Within r²SCAN+U+rVV10, monoclinic MnMgRbCl6 (C2) is found to have a ⟨q_Bader⟩(Rb) of 0.89 e, a ⟨q_Bader⟩(Mg) of 1.74 e, a ⟨q_Bader⟩(Mn) of 1.62 e and a ⟨q_Bader⟩(Cl) of -0.71 e. orthorhombic NaKTe (Pnma) was studied in DFT-HSE06, where its calculated lowest direct bandgap equals 2.89 eV, its calculated E_g (with SOC) equals 2.67 eV and its calculated SOC-corrected minimum direct gap equals 2.67 eV. Within DFT-r2SCAN, cubic GaCu6O8 (Fm-3m) is found to have an O 2p electron count per atom (filled states) of 5.0 and an occupied O 2p band centre relative to E_F of -4.63 eV. Within r²SCAN+SOC, electrons in SrAs2O6 (P-31m) is found to have a peak τ-scaled power factor σS²/τ at 300 K of 2.8 ×10¹⁰ W/(m K² s), a peak τ-scaled power factor σS²/τ at 600 K of 7.7 ×10¹⁰ W/(m K² s) and a peak τ-scaled power factor σS²/τ at 900 K of 14 ×10¹⁰ W/(m K² s). CuCd2AlSe4 (I-42m) was studied in r²SCAN+rVV10, where its proportion of the equilibrium crystal habit covered by {001} faces equals 2.9 %. Within DFT-PBEsol, trigonal TlYGeI6 (P312) (remark: without LO-TO splitting) is found to have a highest optical phonon frequency at Γ of 172 cm⁻¹. Within DFT-r2SCAN, tetragonal RuNb2Si2 (P4/mbm) is found to have an ε″ (interband, 3 eV) of 23 and an ε″ (interband, 5 eV) of 11. Within LAK, tetragonal ThOTe (P4/nmm) (remark: it relaxed far from the starting structure) is found to have a formation energy from the elements of -2.89 eV per atom. Within r²SCAN+rVV10, monoclinic C3H6ClN3 (P21/c) is found to have a ⟨q_Bader⟩(C) of 0.63 e, a ⟨q_Bader⟩(H) of 0.33 e, a ⟨q_Bader⟩(N) of -1.02 e and a ⟨q_Bader⟩(Cl) of -0.77 e. Within PET-MAD-S 1.6 (machine-learned potential), antifluorite Mg2Si (at 1.5 GPa) (remark: without LO-TO splitting) is found to have a highest optical phonon frequency at Γ of 297 cm⁻¹. When Mg2Si (Fm-3m) at ambient pressure is measured, the highest zone-centre phonon is 267 cm⁻¹ (at 300 K). rhombohedral InTa2C (R3m) was studied in DFT-PBEsol, where its lowest Γ-point phonon frequency excluding acoustic modes (imaginary reported as negative) equals 80.24 cm⁻¹. HfPd5Zn4 (P4/mmm) was studied in DFT-r2SCAN, where its principal component of the electric field gradient at the hafnium site equals -9.72 ×10²¹ V/m², its quadrupole asymmetry parameter for hafnium equals 0.00, its Hf quadrupolar coupling constant C_Q (absolute value) equals 792 MHz and its highest pure quadrupole resonance frequency of hafnium equals 170 MHz.